AuInS in #14, missing Au atom, in the growth that favours it most by r2SCAN with HSE06 band edges → energy of defect formation with the Fermi level at the gap centre 1.30 eV
C8Ta5Zr3 in #12, neutral missing C atom (site 3 of 4), 48-atom cell, from the pure elements by DFT-r2SCAN → defect formation enthalpy ΔH_f 0.72 eV
BiBr3Ca3 in #221 by r2SCAN shifted to the HSE06 gap+SOC → refractive index n (λ → ∞) 2.20, electronic dielectric constant 4.85, n(589 nm) 2.53, direct absorption edge (α = 1 μm⁻¹) 1.92 eV, computed absorption onset energy minus bandgap 0.01 eV, direct absorption edge (α = 10 μm⁻¹) 2.61 eV
SrCu(OH)4·H2O in #13 by DFT-HSE06 → computed energy gap 4.31 eV
Cs2O6SbV in #62, temperature: 900, bands: hse06, doping: 19 by Boltzmann transport with scattering in proportion to the density of states (r2SCAN's bands fitted to HSE06's, with spin-orbit coupling) → Seebeck coefficient α at 900 K for 10¹⁹ cm⁻³ electron doping with relaxation time τ ∝ 1/DOS -528 uV/K, thermopower at 900 K for 10¹⁹ cm⁻³ hole doping with a scattering rate proportional to the density of states 603 uV/K
P2S3SiY6 in #12 by DFT-r2SCAN → DOS at E_F 0.25 per eV per atom
CuMg2 in #225 by DFT-r2SCAN → V/N 20.1 Å³/atom; vs expt.: CuMg2 (Fddd): volume = 18.22 Å³/atom (diffraction)
BaF6FeK in #149 by r2SCAN+U → magnetic moment 0.00 μB per atom
Co2CuTa in #139 by r2SCAN+SOC → MAE density -1.02 MJ/m³, E_MCA -0.16 meV per magnetic atom
Na2CoGeO4 in Pmn21, at 300 K by r2SCAN+U → median mean free path of heat-carrying phonons 46 nm, median group velocity v_g of the heat carriers 2.7 km s⁻¹, median phonon scattering time for heat-carrying modes 15 ps
Al3La2SiZn4 in #115 by DFT-r2SCAN → ħω_p 3.56 eV, r.m.s. Fermi speed 5.95 ×10⁵ m/s, interconnect figure of merit ρλ 25.4 ×10⁻¹⁶ Ω m², smallest intraband plasma frequency 2.49 eV, ω_p,max 3.98 eV, figure of merit ρλ along the optimal transport axis 21.4 ×10⁻¹⁶ Ω m²
Ba3Si2Sr in #26, at 300 K by DFT-r2SCAN → cubic anharmonicity of the forces at classical thermal amplitudes as a percentage of the harmonic term 19, percent 4-phonon contribution to τ⁻¹ of heat-carrying phonons 9, Wigner coherence term as a percentage of total κ_L 15
Cd3MgTe4 in #156 by GW (G0W0@PBE) → computed E_g (direct) 1.778 eV
barium arsenate in #166 by DFT-HSE06 → computed lowest direct bandgap 6.54 eV, computed band gap including spin-orbit coupling 6.31 eV, mass per unit volume 5.55 g/cm3, ΔE vs. competing phases -152 meV atom⁻¹; vs expt.: density = 5.6 g/cm³ (trigonal)
Ag3Ta5 in #12, +0.8% biaxial strain in the (010) plane by DFT-r2SCAN → computed energy gap 0.00 eV
Cs3I6RbTl2 in #12 by r2SCAN+rVV10 → V_zz at the Rb nucleus 1.37 ×10²¹ V/m², rubidium electric field gradient (EFG) asymmetry parameter 0.09, magnitude of e²qQ/h at the Rb site 4.41 MHz, highest pure quadrupole resonance frequency of rubidium 2.21 MHz, V_zz at the Tl nucleus 1.62 ×10²¹ V/m², thallium electric field gradient (EFG) asymmetry parameter 0.10
AsAu2Ca2Sb in #156 by DFT-PBEsol → unit cell dimension a 4.522 Å, mass per unit volume 8.184 g/cm3, mean nearest-neighbor separation 2.798 Å
Ba4SrS5 in Immm by r2SCAN+rVV10 → mean Ba on-site force constant 78 N/m, mean Sr on-site force constant 66 N/m, mean S on-site force constant 65 N/m
F8Pd2Sr in #12 by r2SCAN and HSE06 → static dielectric constant κ 6.2
calcium molybdate in #12 by DFT-r2SCAN → frequency of the most intense IR-active phonon 735 cm^-1, intensity of the strongest infrared line 716 km/mol, total infrared intensity 3944 km/mol, ω_LO,max 997 cm^-1
Bi4Si3O12 in I-43d, V substituting for Bi, 1 in 8 by DFT-r2SCAN → unit cell dimension a 10.21 Å, average distance from the dopant site to its 3 nearest neighbors 1.899 Å, relative variation of the volume per atom -2.782 %
Mg2O8Sn3 in #212 by DFT-r2SCAN → formation energy from the elements -2.16 eV/atom
MnIn2Se2S2 in R3m by r2SCAN+rVV10 → formation energy from the elements -0.75 eV/atom
red lead in #55 by r2SCAN+SOC → intrinsic carrier concentration at 600 K 1.6e+14 per cm³, intrinsic carrier concentration at 900 K 2.3e+16 per cm³
AlFeHfIr in #216, negative charge carriers (e⁻) by r2SCAN+SOC (remark: The undoped crystal's own electrons and holes change the coefficient by 10 μV/K or more up to 10¹⁹ per cm³ at 600 K and up to 10²⁰ at 900 K, and the second set's often at heavier doping and lower temperature too. Those values, of which some even have their sign reversed, hang on the gap, and on giving electrons and holes the same relaxation time. HSE06 gives these bands a gap of 1.40 eV) → (S²σ/τ)_max at T = 300 K 44 ×10¹⁰ W/(m K² s), (S²σ/τ)_max at T = 600 K 92 ×10¹⁰ W/(m K² s), (S²σ/τ)_max at T = 900 K 130 ×10¹⁰ W/(m K² s)
Ni6SiSn in #123 by DFT-r2SCAN → volume magnetization μ_0M 0.039 T, spin polarisation P(E_F) -56 %
Ge4Sc2Ta3 in #14 by DFT-r2SCAN → bulk resistivity times mean free path along the axis where the product is largest 31.3 ×10⁻¹⁶ Ω m²
AgSeSnTe in #166 by r2SCAN+rVV10 → modulus of rigidity (G) 15.2 GPa, Young's modulus (Y) 40.3 GPa, Poisson ratio (ν) 0.33, mass per unit volume 6.72 g/cm3, bulk modulus under hydrostatic loading 38.1 GPa, A^U 0.32
GdLa2O3 in #164 by DFT-PBEsol → bulk modulus B 142 GPa
FeCoP2 in Pmn21 by DFT-r2SCAN → ħω_p 3.13 eV, r.m.s. Fermi speed 4.16 ×10⁵ m/s, interconnect figure of merit ρλ 21.3 ×10⁻¹⁶ Ω m², smallest intraband plasma frequency 2.41 eV, ω_p,max 3.87 eV, figure of merit ρλ along the optimal transport axis 12.7 ×10⁻¹⁶ Ω m²
AsBSi2 in #122, -0.75% biaxial strain in the (001) plane by r2SCAN+D3(BJ) → V/N 15.9 Å³/atom
CuPaRbS3 in #63 by r2SCAN+rVV10 shifted to the HSE06 gap → refractive index n (λ → ∞) 2.29, electronic dielectric constant 5.22, n(589 nm) 2.51, long-wavelength birefringence 0.245, Δn(589 nm) 0.423, direct absorption edge (α = 1 μm⁻¹) 2.08 eV